Computed values

| Formula | Symmetry | System | observed | Method | Remark | Formation energy [eV per atom] |
|---|---|---|---|---|---|---|
| ZrMn2P2 | #139 | - | - | r²SCAN | - | -0.78 |
| Li8InO6 | #148 | - | - | r²SCAN | - | -1.85 |
| thorium nitride fluoride | #62 | - | - | optB86b-vdW | - | -2.96 |
| TaMo7Ge4Si12 | #123 | - | - | r²SCAN | - | -0.37 |
| MoNi2 | #63 | - | - | r2SCAN+rVV10 | - | -0.03 |
| C8H8Ag2N6O11Zn | #2 | - | - | r2SCAN+rVV10 | - | -0.67 |
| Ti3TaCo4Al4 | Pmm2 | - | - | r²SCAN | doubtful: it includes the strain energy of another functional's geometry | -0.21 |
| Sc5MgSn3 | #193 | - | - | r²SCAN | - | -0.61 |
| La4Ge2As | #122 | - | - | r²SCAN | - | -1.16 |
| In2Ga2P3Sb | #35 | - | - | rVV10 | doubtful: it includes the strain energy of another functional's geometry | -0.18 |
| rutile tin dioxide | #136 | - | formation enthalpy = -138.8 kcal/mol (rutile) | PET-OMat (a learned potential that was trained on PBE), at its own relaxed structure and not DFT's | - | -1.64 |
| Rh3CoCu6Al2 | #8 | - | - | SevenNet-0 (machine-learned potential) | - | -0.21 |
| RaSnCl6 | #148 | - | - | r2SCAN+SOC | - | -1.81 |
| Li3PaV2Te6 | #12 | - | - | r2SCAN+rVV10 | - | -0.94 |
| LiBSiO4 | #82 | - | - | RPA@r2SCAN | - | -2.82 |
| CsCd2InBr8 | #2 | - | - | r2SCAN+rVV10 | - | -1.18 |
| Cu2MnGa | #225 | - | - | rVV10 | - | 0.01 |
| Sc2Co | #140 | - | formation enthalpy = -80.09 kJ/mol (powder, direct synthesis calorimetry) | r²SCAN | - | -0.13 |
| Y4CoGa12 | #229 | - | - | r²SCAN | - | -0.57 |
| BeTe0.246Se0.754 | F-43m | random alloy | - | r²SCAN | - | -0.79 |
| AuIrS2 | #166 | - | - | PET-OMat-S (machine-learned potential) | - | -0.34 |
| Zr2BiSb | #194 | - | - | r2SCAN+rVV10 | - | -0.65 |
| La5Cu2Sn | I4/mcm | - | - | r²SCAN | - | -0.34 |
| Co4Ir5 | I4/mmm | - | - | r²SCAN | - | 0.09 |